Formula & Symmetry & Case & Functional & Result & lab value \\
\hline
GePd2Tb & Pnma & - & DFT (PBE) & ρ 9.89 g/cm³; energy relative to competing phases -26 meV/atom; D(EF) 0.37 per eV per atom & - \\
Br2Fe & - & freestanding sheet, parallel-stacked bilayer, Br on top of Fe & rev-vdW-DF2 & average DOS within approximately ±0.2 eV of the Fermi level 0.940 states/eV per atom; spin polarisation near the Fermi level -100 %; largest single-site spin moment (m_max) 3.452 μB & - \\
AlNiRh & P3m1 & - & DFT (PBEsol) & E_form -0.36 eV atom⁻¹ & - \\
FeAs2 & Pnnm & - & DFT (PBEsol) & cell volume per atom 14.8 Å^3/atom & volume = 15.24 Å³/atom (diffraction) \\